Q: What does r2SCAN+SOC give for holes in the valence band of MgPdF₆ in #163 (remark: The holes are so heavy that they may hop rather than move in bands, which the calculation assumes)?
A: The maximum power factor divided by relaxation time at 300 K is 18 ×10¹⁰ W/(m K² s), the maximum power factor divided by relaxation time at 600 K is 19 ×10¹⁰ W/(m K² s) and the maximum power factor divided by relaxation time at 900 K is 17 ×10¹⁰ W/(m K² s).

Task: estimate the r2SCAN meta-GGA result for the a-HfSiO₄–Ga₃Mo interface (remark: a learned potential made the glass; this method failed a lab check: effective work function on HfO₂).
Answer: gate electrode EWF 4.136 eV

Task: estimate the r2SCAN meta-GGA result for Ag₂ZnGaS₄ in #82.
Answer: bulk elastic modulus 69 GPa

Task: estimate the HSE06 hybrid DFT result for a (100)-oriented C₆H₁₆Ag₂Cl₄N₂ surface in #14 (Ag-terminated, with Cl beneath, from the bulk band edges).
Answer: surface electron affinity (EA) 2.91 eV

Task: estimate the r2SCAN with HSE06 band edges result for the NbH₂/c-BN(001) interface (remark: this method failed its lab check).
Answer: electron Schottky barrier 2.96 eV and hole Schottky barrier 2.82 eV

Q: What does r2SCAN meta-GGA give for the (100) surface of half-Heusler LuNiSb in F-43m (no spin)?
A: The E_surf is 1.45 J/m^2.

Q: What does r2SCAN+SOC give for K₃AgSn₃Se₈ in #125?
A: The energy separation of the spin-split valence bands is 0.00 meV, the VB spin-splitting coefficient α is 0.00 eV Å, the spin-orbit-induced spin splitting in the conduction band is 0.00 meV and the spin-splitting strength α in the conduction band is 0.00 eV Å.

Q: What does HSE06 hybrid DFT give for NbNiCu in #107?
A: The frequency of the lowest Γ-point optical mode (negative values denote imaginary frequencies) is 153.6 cm-1.

Q: What does HSE06 hybrid DFT give for a (100)-oriented CaCoSi surface in #129 (17.4 Å slab)?
A: The DOS within ~0.2 eV of E_F is 0.461 states/eV per atom.

Q: What does r2SCAN+rVV10 give for a Sn(101)/Ti₂GaN(10-10) junction?
A: The W_sep is 1.52 J/m^2, the minimum distance across the interface d_min is 2.50 Å and the contact potential difference Φ(Sn) − Φ(Ti₂GaN) is 0.0979 eV.

Q: What does HSE06 with spin-orbit coupling where it matters, at 300 K give for In₄S₃ in #58 (carriers: holes)?
A: The HSE06 hole DOS mass is 0.55 m0.

Q: What does r2SCAN meta-GGA give for Mn2CoGe in F-43m (remark: doubtful: the run may have ended in a false, metastable or unconverged electronic or spin state)?
A: The total magnetic moment per atom is 2.23 Bohr magnetons per atom.
In the lab, it shows a saturation moment per atom of 0.7475 μB (polycrystal, 5 K, SQUID).

Q: What does r2SCAN+rVV10 give for Ba₃Pd₄Sb₄ in #12?
A: The D_calc is 7.38 g/cm³.

Q: What does r2SCAN meta-GGA give for Rb₄IO₅ in #79?
A: The energy offset ΔE to the next same-spin valence band is 0.73 eV.

Q: What does HSE06 hybrid DFT give for Ba₂Cu₃S₅ in #65 ((001) in-plane biaxial strain of +1%)?
A: The DOS within ~0.2 eV of E_F is 0.229 states/eV per atom, the total energy per atom referenced to zero strain is 2.133 meV/atom and the average in-plane stress (tensile positive) is 1.387 GPa.

Task: estimate the r2SCAN+rVV10 result for Ta₂CSeS in #150.
Answer: interlayer sliding barrier 0.12 meV Å⁻² and interlayer sliding barrier (at the harder gap if there are two) 0.24 meV Å⁻²

Task: estimate the r2SCAN meta-GGA result for Cu₆VWSe₈ in #216.
Answer: formation energy from the elements -0.44 eV/atom

Task: estimate the r2SCAN+rVV10 result for C₁₄H₁₉NO₄S in #4.
Answer: electron effective mass along [010] 3.7 m0, effective electron mass at 11° to the [10−1] direction 4.8 m0 and electron eff. mass (22° off the (100) normal) 14 m0

Q: What does r2SCAN+rVV10 give for C14H14BrNO in P-1?
A: The energy above hull (E_hull) is 166 meV/atom, the E_coh is 4.97 eV/atom and the D_calc is 1.63 g/cm³.

Task: estimate the r2SCAN meta-GGA result for the (311) surface of Ta8CN7 in Fm-3m (ending in N (out of CN3) over half a plane of Ta, half a plane of N and 4 Ta).
Answer: vacuum work function 3.82 eV

Task: estimate the r2SCAN meta-GGA result for Ba₅AlIr₂O₁₁ in #62.
Answer: 2p orbital population per O atom (occupied states) 5.1 and VBM-referenced center of mass of the occupied O 2p partial DOS -3.34 eV

Q: What does r2SCAN meta-GGA give for PdPt₂Ag₄ in #166?
A: The 4d-projected local density of states at the Fermi level per eV per palladium atom is 0.67, the 5d-projected local density of states at the Fermi level per eV per platinum atom is 0.53 and the 4d-projected local density of states at the Fermi level per eV per silver atom is 0.036.

Task: estimate the r2SCAN meta-GGA result for Ti₂Pt₂GeSi in #115 ((001) in-plane biaxial strain of -2.4%).
Answer: volume per atom 16.9 A^3/atom

Task: estimate the r2SCAN+rVV10 result for C₈H₂₄FeGe₄N₂S₁₀ in #82.
Answer: energy above hull (E_hull) 60 meV/atom, E_coh 3.92 eV/atom and D_calc 2.18 g/cm³

Task: estimate the PBEsol+D3(BJ) result for an atomically thin sheet of GaTeSiAs (double layer, interlayer rotation 180°, Te at the As top site) (remark: doubtful).
Answer: ionisation energy 5.25 eV

Task: estimate the r2SCAN meta-GGA result for Sr₂Zn₂As₃ in #12.
Answer: Frohlich constant for electrons 0.411, polaron binding energy for electrons 9.7 meV, effective mass of the electron polaron 0.22 m0, hole Fröhlich coupling constant 0.632, polaronic binding energy of a hole 15 meV and hole polaron effective mass 0.42 m0

Task: estimate the r2SCAN+rVV10 result for Ca2SnGeTe4 in P2/m.
Answer: m_h* (∥ b) 0.35 m0, hole eff. mass (14° from bc-plane normal) 0.38 m0 and effective hole mass along a direction tilted 14° from the c axis 0.52 m0

Task: estimate the r2SCAN meta-GGA result for La₂GdB₁₀O₁₉ in #5.
Answer: m*_DOS (electrons) 35 m0, conduction band effective density of states N_c at 300 K 5.3e+21 cm⁻³, E(next same-spin CB) − E(lowest CB) 0.00 eV, E_CBM(opposite spin) − E_CBM 1.01 eV, m_h* 23 m0 and DOS effective mass m*_DOS (holes) 11 m0

Task: estimate the r2SCAN shifted to the HSE06 gap result for PuSbO5 in C2/c.
Answer: long-wavelength index of refraction 2.07, high-frequency relative permittivity 4.30, index of refraction at 589 nm 2.14, zero-frequency electronic birefringence Δn(0) 0.340, birefringence (λ = 589 nm) 0.384 and ν_d 21

Task: estimate the HSE06 hybrid DFT result for La₂BiO₂ in #69.
Answer: computed E_gap 0.00 eV

Q: What does r2SCAN meta-GGA give for Ba₅LaPt₄ in #12?
A: The formation energy from the elements is -0.83 eV/atom.

Task: estimate the r2SCAN+rVV10 result for K₃Tl₃MgBr₈ in #166.
Answer: average electron effective mass 1.00 m0